{"formula": "Mg2PtSi", "sg": "P63/mmc", "xc": "HSE06+D3", "atomic volume [Å³ per atom]": 16, "lab value": "volume 16.73 Å³/atom (diffraction)"}
{"formula": "Au10InSn", "sg": "C2/m", "xc": "PET-OMat-S (machine-learned potential)", "formation energy from the elements [eV per atom]": -0.1}
{"formula": "NbFeSb(110) (F-43m)/MgWO4(110) (P2/c) interface", "xc": "r²SCAN+rVV10 with HSE06 band edges", "VBO (film − the substrate) [eV]": 3.69, "CBO (film − the substrate) [eV]": 0.13}
{"formula": "KTaWO6", "sg": "Ima2", "xc": "r2SCAN", "energy above the convex hull [meV per atom]": 0.0, "cohesive energy of the solid [eV per atom]": 6.45, "mass density [g/cc]": 5.88, "formation energy per atom including spin-orbit coupling [eV per atom]": -2.680}
{"formula": "Ca2SnO4", "sg": "Pnma", "xc": "evGW0@PBEsol", "computed direct band gap [eV]": 4.600, "lab value": "Ca2SnO4 (Pbam): band gap 5.05 eV"}
{"formula": "KNaCu2Se2", "sg": "P-3m1", "xc": "PBEsol+D3(BJ)", "softest optical mode frequency at q = 0 (negative if unstable) [cm-1]": 61.33}
{"formula": "CaYPTe", "sg": "R3m", "xc": "HSE06", "atomic volume [Å³ per atom]": 27}
{"formula": "bixbyite-type Zr2ON2(111) slab", "sg": "Ibca", "xc": "r2SCAN", "surface formation energy [J/m²]": 1.3}
{"formula": "LiNi2IO6", "sg": "R3", "xc": "r²SCAN+rVV10", "atomic volume [Å³ per atom]": 10}
{"formula": "triclinic CaGe2O5", "xc": "HSE06", "computed band gap [eV]": 4.6}
{"formula": "V2Si2O7", "sg": "P-1", "xc": "HSE06", "maximum magnetic moment on an individual atom [μB]": 1.54, "magnetization [T]": 0.00, "E(lowest non-FM order) − E(FM) [meV per magnetic atom]": -7}
{"formula": "HfTaRh6", "sg": "P4/mmm", "xc": "r2SCAN", "formation energy from the elements [eV per atom]": -0.7}
{"formula": "Zr5Al3C", "sg": "P63/mcm", "case": "interstitial H", "xc": "r2SCAN", "binding energy of an extra hydrogen atom to the host lattice [eV]": 0.62, "partial atomic volume of a single added H atom [Å3]": 1.0, "change in total magnetic moment of the cell on adding one H atom [μB]": 0.00}
{"formula": "CuZn2AlSe4", "sg": "I-42m", "xc": "PET-OMat-S (machine-learned potential)", "G_VRH [GPa]": 28.70, "modulus of elasticity (Hill average) [GPa]": 74.21, "elastic stiffness c11 [GPa]": 83.82, "elastic stiffness c12 [GPa]": 47.32, "elastic stiffness c13 [GPa]": 47.80, "elastic stiffness c33 [GPa]": 83.74}
{"formula": "V2Co", "sg": "I4/mcm", "xc": "r2SCAN", "lattice parameter a [angstrom]": 5.625, "c [angstrom]": 4.700, "mass density [g/cc]": 7.181, "average distance from each atom to its closest neighbor [angstrom]": 2.401, "average distance between V and its 15 nearest neighbours [angstrom]": 2.768}
{"formula": "Sr7Ru12O36(O2)2", "sg": "P-1", "xc": "r2SCAN", "Wulff-shape surface energy Σγ_hkl A_hkl/ΣA_hkl [J/m²]": 0.62, "Wulff area fraction of the main facet family [%]": 61, "flatness of the equilibrium crystal shape": 2.54}
{"formula": "Ta3Al2C", "sg": "P4132", "case": "(100) surface, ending in half a plane of TaC over Al", "xc": "r2SCAN", "surface formation energy [J/m²]": 2.9}
{"formula": "CdCrPuO6", "sg": "P-31c", "xc": "r2SCAN", "magnetization [T]": 0.41}
{"formula": "C7Ge4Si", "sg": "P3m1", "xc": "PBEsol", "softest optical mode frequency at q = 0 (negative if unstable) [cm-1]": 45.74}
{"formula": "MoCoZn", "sg": "I4mm", "xc": "r2SCAN", "average Mo Bader charge [e]": 0.33, "average Co Bader charge [e]": -0.26, "average Zn Bader charge [e]": -0.08}
{"formula": "TeO3", "sg": "Pnna", "xc": "HSE06", "computed band gap [eV]": 3.3, "lab value": "TeO3 (R-3c): band gap 3.1 eV (reanalysis of a published diffuse reflectance spectrum)"}
{"formula": "Zn2SnTe2Se2", "sg": "P2", "case": "4 GPa", "xc": "r2SCAN", "maximum distance from Se to its first-shell neighbors [angstrom]": 2.556, "change in cell volume [%]": -8.284}
{"formula": "Ba4Bi3", "sg": "I-43d", "xc": "r²SCAN+rVV10", "d_NN(Ba–Bi) [angstrom]": 3.56}
{"formula": "AlVO4", "sg": "P-1", "case": "Al vacancy, site 2i at 0.46 0.38 0.71", "xc": "HSE06", "(0/−1) thermodynamic transition level above the valence band edge [eV]": 1.85, "(0/−1) thermodynamic transition level below the conduction band edge [eV]": 2.87, "(−1/−3) thermodynamic transition level above the valence band edge [eV]": 2.12, "(−1/−3) thermodynamic transition level below the conduction band edge [eV]": 2.59}